Calculated properties

ThHfO$_{4}$ (P2/c, monoclinic) / DFT-r2SCAN / density 9.68 g/cm³ / cohesive energy 7.90 eV/atom
Ba$_{3}$Ge$_{3}$I$_{2}$ (C2/m, monoclinic) / r2SCAN+rVV10 / net moment 0.0 μB/atom
zinc-blende ZnS (F-43m, cubic), +3% biaxial (001) strain at constant perpendicular cell length / DFT-PBEsol / mean distance to the nearest neighbour 2.367 Å / shortest distance from S to its first shell of neighbours 2.367 Å / longest distance from S to its first shell of neighbours 2.367 Å
TiWGe (R3m) / MACE-MPA-0 (machine-learned potential) (remark: doubtful: it relaxed to a cell whose proportions differ from the given one's by over 8%) / lowest optical phonon at the zone centre (negative if imaginary) 20.22 cm⁻¹
C (carbon) (Fmmm, orthorhombic), two-dimensional crystal, 4-layer stack / r2SCAN+rVV10 / cleavage energy 0.4 J/m2
BaCaSiS$_{4}$ (Pnma, orthorhombic) / DFT-r2SCAN / density 2.93 g/cm³ / energy above competing phases 23 meV/atom / cohesive energy 4.76 eV/atom
GaBAs$_{2}$ (P-4m2, tetragonal), +2% equibiaxial strain in (001) / GW (G0W0 from PBE) / computed smallest direct gap 1.171 eV
BaRh$_{2}$GeAs (I4mm, tetragonal) / DFT-r2SCAN / energy of formation -0.9 eV/atom
CaGeS$_{2}$ (P2$_{1}$/m, monoclinic) / DFT-r2SCAN / density 2.79 g/cm³ / energy above competing phases 45 meV/atom / cohesive energy 4.33 eV/atom
Si:Ga ([Ga] = 10^20.12 cm⁻³) grown at 600 °C / VASP (PBEsol with hybrid band edges) / log10 of the holes per cm³ 20.10 / log10 of the solubility per cm³ 18.55 / supersaturation 0.568 eV
Ba(N$_{3}$)I (P2$_{1}$/m, monoclinic) / DFT-r2SCAN / density 4.40 g/cm³ / energy above competing phases 63 meV/atom / cohesive energy 4.30 eV/atom
ordered Al$_{0.75}$Ga$_{0.25}$P$_{0.5}$As$_{0.5}$ (R3m, rhombohedral) / PET-OMat-S (machine-learned potential) / volume 22 Å³/atom
KScO$_{2}$ (R-3m, rhombohedral) / r2SCAN+rVV10 / density 3.57 g/cm³ / cohesive energy 5.80 eV/atom; vs expt.: density 3.46 g/cm³ (α-NaFeO2 type, powder)
Ca$_{3}$SiO (P6$_{3}$/mmc, hexagonal) / DFT-HSE06 / volume 21 Å³/atom; vs expt.: Ca3SiO (Pnma): volume 20.98 Å³/atom (diffraction)
CaPd2P2 (I4/mmm), neutral Pd vacancy, 25-atom cell / vdW-DF-cx / density of states within about 0.4 eV of the Fermi level 0.381 states/eV per atom
Cd3ZnS4 (P-4m2) / DFT-PBEsol / elastic Debye temperature 242.8 K
Li$_{4}$MnF$_{8}$ (P2, monoclinic) / r2SCAN+U (remark: the magnetic order is undecided) / largest atomic moment 2.50 μB / magnetisation 0.25 T / lead of parallel spins over the best other order 0.0 meV per magnetic atom
BaZnSn$_{2}$ (P4/nmm, tetragonal) / DFT-r2SCAN / energy of formation -0.4 eV/atom
SrAl2O(BO3)2 (R-3c) / DFT-r2SCAN / energy of formation -3.1 eV/atom
ordered Hf$_{0.75}$Zr$_{0.25}$N (P-6m2, hexagonal) / DFT-PBEsol / lattice constant a 3.136 Å / lattice constant c 10.81 Å / density 12.31 g/cm³ / mean distance to the nearest neighbour 2.255 Å
BaPdP$_{2}$ (Cmcm, orthorhombic) / r2SCAN+rVV10 / net moment 0.0 μB/atom
Rb2HfF6 (P-3m1) / r2SCAN+rVV10 / net moment 0.0 μB/atom
500 °C-annealed ZnSe with a ZnS content of 25% and lithium doping of 10^15.3 cm⁻³ (growth conditions: 1000 °C, anion share 0.83, 10^−1 bar hydrogen) / our DFT code (r2SCAN) (remark: hydrogen from H2 or its compound with the anion, whichever gives it the lower chemical potential; in holes, at the solubility limit) / log10 of the doping limit per cm³ 19.69
Sr$_{2}$CuO$_{2}$Cl$_{2}$ (strontium copper oxychloride) (I4/mmm, tetragonal), element: Cu / PBEsol+U+V / mean U by linear response 9.75 eV / mean V to the ligands by linear response 0.76 eV / d share of the valence-band top by PBEsol+U+V 4 %